C7H10Al3FNO12P3 (P-1, #2) by HSE06 -> computed band gap 5.19 eV
cesium rubidium lithium antimonide (CsRbLi4Sb2) (Pmm2, #25) by HSE06 -> computed band gap 1.37 eV
intermetallic Mg2ZrCu (I4/mmm, #139) by r²SCAN -> computed band gap 0.00 eV
BiCu3O4 (Ibam) by r2SCAN+rVV10 -> computed band gap 0.49 eV
Rb2Cu3CoF12 (C2/m) by r2SCAN+U -> computed band gap 0.00 eV
Cs2AgF4 (Cmce) by HSE06 -> computed band gap 2.42 eV; vs experiment: Cs2AgF4 (phase not stated): optical gap = 2.2 eV (optical absorption)
AlB4Sb3As2 (R3m) by sX-LDA -> computed band gap 0.00 eV
TiTa2W2Mo4 (C2/m) by HISS -> computed band gap 0.00 eV
Ag3NbI2F6 (C2/m) by HSE06 -> computed band gap 3.34 eV
intermetallic Mg2HfZn3 (P4/mmm, #123) by HSE06 -> computed band gap 0.00 eV
CePS4 (I41/acd, #142) by r²SCAN -> computed band gap 0.95 eV
beta-CuCNS (R3m, #160), +0.8% uniaxial strain along [11-20] by HSE06 -> computed band gap 3.54 eV; vs experiment: unstrained CuCNS (beta, hexagonal (rhombohedral), R3m): band gap = 3.6 eV (powder, UV-visible absorption)
Cd2SeTe (P3m1, #156) by LDA (remark: doubtful: the gap is so narrow that the bands may be crossed or inverted) -> computed band gap 0.10 eV
ZnScAlSSe3 (P1, #1) by HSE06 -> computed band gap 3.18 eV
Ca4GeN4 (P-1, #2) by HSE06 -> computed band gap 2.58 eV
MnScSn2Te5 (Cmc21) by r2SCAN+rVV10 -> computed band gap 0.00 eV
BeB2C2 (Pnnm) by r²SCAN -> computed band gap 1.49 eV
CuAu-I ordered InGaAs2 (P-4m2) by GW (G0W0@r2SCAN) -> computed band gap 0.70 eV; vs experiment: Ga0.5In0.5As (alloy, F-43m): band gap = 0.75 eV
TiCuGeSi (P4/nmm, #129) by r²SCAN -> computed band gap 0.00 eV
K2HF (R-3m, #166) by HSE06 -> computed band gap 4.73 eV
Be4BC2N (R-3m, #166) by HSE06 -> computed band gap 0.42 eV
Tm2H4Se (R-3m) by HSE06 (remark: 4f levels left out) -> computed band gap 1.84 eV
bismuth rhodium ruthenium oxide (BiRhRuO6) (P42nm, #102) by HSE06 -> computed band gap 0.80 eV
platinum nickel silicide (PtNi2Si4) (R-3m, #166) by vdW-DF-cx -> computed band gap 0.00 eV
orthorhombic AgSCN by HSE06 -> computed band gap 3.55 eV; vs experiment: AgSCN (C2/c): band gap = 3.4 eV (powder, nanostructure, diffuse reflectance)
C20H28MgNa2O26 (C2/m) by HSE06 -> computed band gap 3.57 eV
Sb2Se3 (R-3c, #167) by HSE06 -> computed band gap 1.15 eV; vs experiment: Sb2Se3 (Pnma): band gap = 1.2 eV (300 K)
potassium sodium niobium oxide (KNaNb2O6) (Pmm2, #25) by HSE06 -> computed band gap 3.29 eV
cubic BN by HSE06 -> computed band gap 5.81 eV; vs experiment: band gap = 6.0 eV (cubic, uncertainty 0.5 eV, X-ray emission spectra)
Sr2TeBrCl (C2/m, #12) by r2SCAN+rVV10 -> computed band gap 3.25 eV
calcium zinc nitride (CaZn2N2) (P-3m1, #164), on the r2SCAN structure by G0W0@r2SCAN -> computed band gap 2.00 eV; vs experiment: band gap = 1.92 eV (trigonal, isostructural to CaMg2N2, ceramic, 300 K, photoluminescence)
lead tin sulfide (Pb3SnS4) (C2/m, #12), (010) surface plane, 6.2 Å film by HSE03 -> computed band gap 0.00 eV